[r²SCAN+rVV10 with HSE06 band edges] monoclinic InNbO4(010)/4H SiC(11-20) stack: valence band discontinuity ΔEv (positive if higher in InNbO4) = -2.32 eV, conduction band discontinuity ΔEc (positive if higher in InNbO4) = -0.595 eV
[r²SCAN shifted to the HSE06 gap] BaSnO3 (No. 62): static index of refraction (electronic only) = 1.82, optical permittivity ε_opt = 3.32, refractive index at 589 nm = 1.86, optical anisotropy Δn in the long-wavelength limit = 0.044, 589 nm birefringence = 0.046, Vd = 31; vs experiment: BaSnO3 (Pm-3m): refractive index 2.35 (single crystal, at 355 nm, melt-grown, ellipsometry); BaSnO3 (cubic perovskite, Pm-3m): electronic permittivity 3.3 (single crystal)
[r²SCAN+rVV10] HfTe5 (No. 63): shortest Te–Te distance = 2.76 Å, minimum Hf–Te interatomic distance = 2.95 Å
[r²SCAN+rVV10] Y6AuTe3Se2 (C2/m) (remark: metallic, and in good metals electrons carry most of the heat): ratio of bulk to shear moduli (K/G) = 1.66, longitudinal speed of sound = 4.27 km/s, transverse acoustic velocity = 2.47 km/s, Debye sound velocity vD = 2.74 km/s, TD = 272 K, minimum lattice thermal conductivity κ_min = 0.57 W/(m·K)
[r²SCAN] EuPt2 (No. 227): unscreened Drude plasma frequency ħω_p = 4.17 eV, lowest volume plasmon energy Ep = 12.72 eV, Q_LSP (−ε′/ε″) at 633 nm = 0.16, solar-weighted absorptance of an optically thick sample = 40 %, visible transmittance T_vis at a film thickness of 10 nm = 20 %, mean imaginary dielectric constant ε₂ due to interband transitions at wavelengths of 800 to 2500 nm = 34
[r²SCAN+rVV10] La4OsBr4 (No. 15): energy above the convex hull = 44 meV/atom, cohesive energy of the solid = 4.96 eV/atom, crystallographic density Dx = 6.00 g/cc, spin-orbit-corrected formation energy per atom = -1.463 eV/atom
[HSE] Ca2ZnO3 (No. 36), point defect N_O, site at 0 0.37 0.05, multiplicity 4, Wyckoff letter a: (3+/2+) thermodynamic transition level above the valence band edge = 0.38 eV, (3+/2+) thermodynamic transition level below the conduction band edge = 3.69 eV, (2+/0) thermodynamic transition level above the valence band edge = 1.51 eV, (2+/0) thermodynamic transition level below the conduction band edge = 2.56 eV, (0/1−) thermodynamic transition level above the valence band edge = 2.16 eV, (0/1−) thermodynamic transition level below the conduction band edge = 1.91 eV
[PBEsol + SOC] L12 YPt3: phonon cutoff energy = 26 meV
[PET-OMAD-S (machine-learned potential)] fcc In: volume = 26 Å3/atom; vs experiment: In (I4/mmm): volume 26.14 Å³/atom (diffraction)
[r²SCAN] ordered Zr0.75Ti0.25Mn2 (No. 156): formation energy = -0.2 eV/atom
[HSE] VRuCo2 (No. 123): volume = 11 Å3/atom
[PET-MAD-S 1.6 (machine-learned potential)] Au3TaSe4 (P-43m): lowest ω_opt(Γ) (< 0 if imaginary) = 15.07 cm⁻¹
[r²SCAN+U] CaCu3Ga2Sb2O12 (No. 201): onset of opposite-spin states below the top of the valence band = 0.39 eV, spin splitting between the conduction band edges = 0.08 eV
[r²SCAN] Ni5Ag4 (No. 139), fixed Pd5Ag4 cell: mean distance to the closest neighbouring atom = 2.554 Å, average nearest-neighbor distance at the 12-coordinate Ni site = 2.781 Å
[r²SCAN] TiTaNb6 (Amm2): unsigned on-site spin magnetic moment (Ti, w/ SOC) = 0.29 Bohr magnetons, net spin moment with SOC = 0.63 μB per formula unit
[HSE] Ti2W2C3 (No. 160), neutral point defect W_Ti (6-fold site), cell size N_atoms = 28: N(E) within ~0.4 eV of EF = 0.273 states/eV per atom
[GGA-PBEsol] Mn3Fe2Co, (010)-oriented film, about 8 Å thick, orientation given in the ordered crystal's axes, with platinum in place of the outermost manganese (remark: doubtful): work function φ = 5.0 eV
[r²SCAN+rVV10] KLiPaSe3 (No. 63): formation energy = -1.6 eV/atom
[r²SCAN+U] Fe2Mo2O7(SeO3)2·H2O (No. 15): stiffness matrix element C46 = -4.0 GPa
[HSE06+D3] C6H6N2O5 (No. 14), at a pressure of 1 GPa: calculated smallest direct gap = 4.171 eV
[PBE+D3] HoAu2 (No. 139): formation energy = -0.9 eV/atom
[r²SCAN+rVV10] Na3Tl3CaCl8 (No. 166): electron DOS effective mass = 0.61 m_e, Nc at 300 K = 1.2e+19 cm⁻³, energy distance from the lowest conduction band to the next = 0.80 eV, hole mass = 1.0 m_e, valence-band density-of-states effective mass = 1.5 m_e, hole effective density of states (Nv) at 300 K = 4.6e+19 cm⁻³
[HSE] Rb2PaPuSe4 (No. 10): calculated band gap in one spin channel = 2.92 eV
[r²SCAN] film of crystalline RuTa on a-ZrO2, with 7 O/nm² at the interface (remark: a learned potential made the glass; this method failed its lab check): EWF = 4.223 eV